First-principles data

- Sr2CrNbO6 [C2/m], +2% uniaxial strain along [010]: CAM-B3LYP (remark: not the ground state) net magnetization 0.30 μB/atom
- Co$_2$FeGa [Fm$\bar{3}$m, no. 225]: MS2 net magnetization 1.25 μB/atom; vs measured: saturation moment per atom 1.292 μB
- Ta$_3$Nb$_2$O$_{11}$ClF [Pmmn, no. 59]: r²SCAN+D4 net magnetization 0.00 μB/atom
- C14 TaCo$_2$: DFT (r2SCAN) net magnetization 1.06 μB/atom
- CoNiPt$_2$ [P$\bar{6}$m2, no. 187]: DFT (LDA) net magnetization 0.82 μB/atom
- Cr$_3$FeCo$_4$ [I4/mmm, no. 139]: DFT (LDA) (remark: doubtful) net magnetization 0.13 μB/atom
- PrPdSb [P6$_3$/mmc, no. 194]: DFT (r2SCAN) (remark: 4f moments left out) net magnetization 0.00 μB/atom
- CaCrF$_5$ [Immm, no. 71]: r²SCAN+U net magnetization 0.00 μB/atom
- β-YAl3 [R-3m]: DFT (r2SCAN) net magnetization 0.00 μB/atom
- AlHf$_2$O$_3$ [Cmmm, no. 65]: DFT (r2SCAN) net magnetization 0.00 μB/atom
- CuNiSnO$_4$ [Imma, no. 74]: r²SCAN+U net magnetization 0.00 μB/atom
- KAgPuCl$_5$ [C2/c, no. 15]: r²SCAN+rVV10 net magnetization 0.62 μB/atom
- Cr$_2$TaTe$_6$ [C2/m, no. 12]: r²SCAN+rVV10 net magnetization 0.62 μB/atom
- Sc$_2$GaN$_3$ [P6$_3$mc, no. 186]: DFT (r2SCAN) net magnetization 0.00 μB/atom
- Ba4La2Cu6O13 [Fmmm]: DFT (r2SCAN) net magnetization 0.00 μB/atom
- RaMn4FeGe2Sb [P4/mmm]: DFT (r2SCAN) (remark: the magnetic order is undecided) net magnetization 0.00 μB/atom
- NbFe$_4$Zn [F$\bar{4}$3m, no. 216]: DFT (r2SCAN) net magnetization 1.20 μB/atom
- K$_3$V$_2$MoO$_8$ [P$\bar{3}$m1, no. 164]: r²SCAN+U net magnetization 0.00 μB/atom
- Cr$_3$Pd$_{12}$Au [P4/mmm, no. 123]: DFT (r2SCAN) net magnetization 0.00 μB/atom
- Cs$_3$CrO$_4$ [C2, no. 5]: r²SCAN+U net magnetization 0.12 μB/atom
- Ca$_2$NiCoN$_2$ [P4$_2$/mnm, no. 136]: DFT (r2SCAN) net magnetization 0.17 μB/atom
- EuClF [P4/nmm, no. 129]: DFT (r2SCAN) net magnetization 2.33 μB/atom
- Hg$_4$InGa$_7$O$_{16}$ [Pmc2$_1$, no. 26]: r²SCAN+rVV10 net magnetization 0.00 μB/atom
- neptunium plutonium nitride (Np6PuN12) [R-3]: DFT (r2SCAN) net magnetization 0.74 μB/atom